Values from experiment

formula, source, volume of the unit cell [Å³]
"H4C5NClO2 (P21/c, 52 atoms per cell, 298 K, diffraction)", experimental, 601
"C5H9P2O6NS (P-1, 48 atoms per cell, 193 K, diffraction)", experimental, 473.9
"UPt3 (P63/mmc, Z = 2, diffraction)", experimental, 141
"In2O3 (Ia-3, 80 atoms per cell, diffraction)", experimental, 1043
"UH3C5N2O5 (Pca21, Z = 4, 293 K, diffraction)", experimental, 746.1
"FeCo2O4 (spinel, Fd-3m, Z = 8)", experimental, 561.5
"Sr3SiO (Pnma, 20 atoms per cell, diffraction)", experimental, 510.8
"Na3InS3 (C2/c, 56 atoms per cell, diffraction)", experimental, 1402
"K2PtCl6 (Fm-3m, 36 atoms per cell, 22 K, diffraction)", experimental, 902.9
"GdInAu (P-62m, Z = 3, diffraction)", experimental, 204.2
"SiC (hexagonal, P63mc, 12 atoms per cell, 300 K)", experimental, 124.7
"Li6Eu5Sn9 (Cmcm, 80 atoms per cell, 293 K, diffraction)", experimental, 2097
"Pa (α-Pa type, I4/mmm, 2 atoms per cell)", experimental, 50.46
"InSb (F-43m, 8 atoms per cell)", experimental, 269.6
"Ti3Sb (A15, Pm-3n, Z = 2)", experimental, 142.2
"TlCrP2O7 (P21/c, Z = 4, diffraction)", experimental, 583.1
"BaHo2ZnO5 (Pnma, 36 atoms per cell, diffraction)", experimental, 499.2
"C2H4O3N4S (P21/c, Z = 4, 120 K, diffraction)", experimental, 598.5
"NbFeF6 (P-1, Z = 1, diffraction)", experimental, 115.4
"NiSbS (ullmannite, P213, Z = 4, X-ray diffraction)", experimental, 206.4
"Ca2Sb2O7 (Fd-3m, 88 atoms per cell, diffraction)", experimental, 1080
"YCo5 (CaCu5-type hexagonal, P6/mmm, 6 atoms per cell, powder, 290 K, neutron diffraction)", experimental, 84.03
"K2Sn(OH)6 (J1_2 type, R-3, hexagonal axes, Z = 3)", experimental, 471.9
"HfPo (P63/mmc, 4 atoms per cell)", experimental, 95.79